| formula | symmetry | case | measured | method | V/N [A^3/atom] |
|---|---|---|---|---|---|
| CaScS₂ | No. 166 | - | - | r²SCAN | 20 |
| La₂Ni₄GaAl₃ | No. 115 | - | - | mBEEF | 17 |
| NH₄AlCl₄ | No. 88 | - | - | r²SCAN+rVV10 | 17 |
| Zn₆S₅Se | No. 160 | - | - | r²SCAN | 20 |
| Zr₆TaIn₅ | No. 65 | - | - | r²SCAN | 22 |
| Ta₅V | No. 10 | - | - | GGA-PBEsol | 17 |
| GaAl₃N₃P | No. 8 | - | - | LDA | 13 |
| silver indium ditelluride | No. 122 | -0.8% biaxial strain in the (100) plane | unstrained AgInTe2 (I-42d): volume = 33.02 Å³/atom (diffraction) | r²SCAN+SOC | 34 |
| half-Heusler LaPdBi | - | - | - | revPBE+D3 | 27 |
| LaNi₂In₂ | No. 12 | - | - | r²SCAN | 21 |
| NbNi₂Cu | No. 123 | - | - | HSE | 13 |
| RbPrCdTe3 | Cmcm | - | - | r²SCAN+rVV10 | 37 |
| CsSrIrCl6 | P312 | - | - | r²SCAN+rVV10 | 34 |
| Co₄Ga | No. 87 | - | - | r²SCAN | 11 |
| CdAl₂SnO₆ | No. 164 | +1% biaxial strain in the (0001) plane | - | rev-vdW-DF2 | 12 |
| CaMg₂Sc₂O₆ | No. 63 | - | - | r²SCAN | 11 |